crystal; space group; theory; result; experiment
Al₂O₁₂P₃Rb₃; Cmc2₁; r2SCAN; "shear modulus 21.3 GPa; Young's modulus 53.3 GPa; Poisson ratio 0.25; density 3.02 g/cm³; hydrostatic bulk modulus 30.9 GPa; universal anisotropy index 1.3"; -
Cu₂FeO₉Sr₃; P3̄m1; r2SCAN; "shear modulus 76.6 GPa; Young's modulus 196 GPa; Poisson ratio 0.28; density 5.80 g/cm³; hydrostatic bulk modulus 148 GPa; universal anisotropy index 0.11"; -
Mg₅Rh₂; P6₃/mmc; r2SCAN; "shear modulus 34.2 GPa; Young's modulus 89.2 GPa; Poisson ratio 0.31; density 4.29 g/cm³; hydrostatic bulk modulus 76.6 GPa; universal anisotropy index 0.12"; -
CdO₃Si; P1̄; r2SCAN; "shear modulus 42 GPa; Young's modulus 113 GPa"; -
Al₆GeW; Pm3̄; r2SCAN; "shear modulus 100 GPa; Young's modulus 237 GPa"; -
Ir₂NiO₆; P321; r2SCAN; "shear modulus 117 GPa; Young's modulus 303 GPa"; -
Ru2PdZn9; P4/mmm; r2SCAN; "shear modulus 38.3 GPa; Young's modulus 106 GPa; Poisson ratio 0.38; density 9.16 g/cm³; hydrostatic bulk modulus 147 GPa; universal anisotropy index 6.2"; -
Ge3N4; I-43d; r2SCAN; "shear modulus 112 GPa; Young's modulus 284 GPa; Poisson ratio 0.27; density 5.77 g/cm³; hydrostatic bulk modulus 206 GPa; universal anisotropy index 1.1"; "Ge3N4 (Fd-3m): shear modulus 188 GPa (laser ultrasonics); Ge3N4 (phase not stated): density 5.25 g/cm³ (300 K); Ge3N4 (γ, Fd-3m): bulk modulus 296 GPa"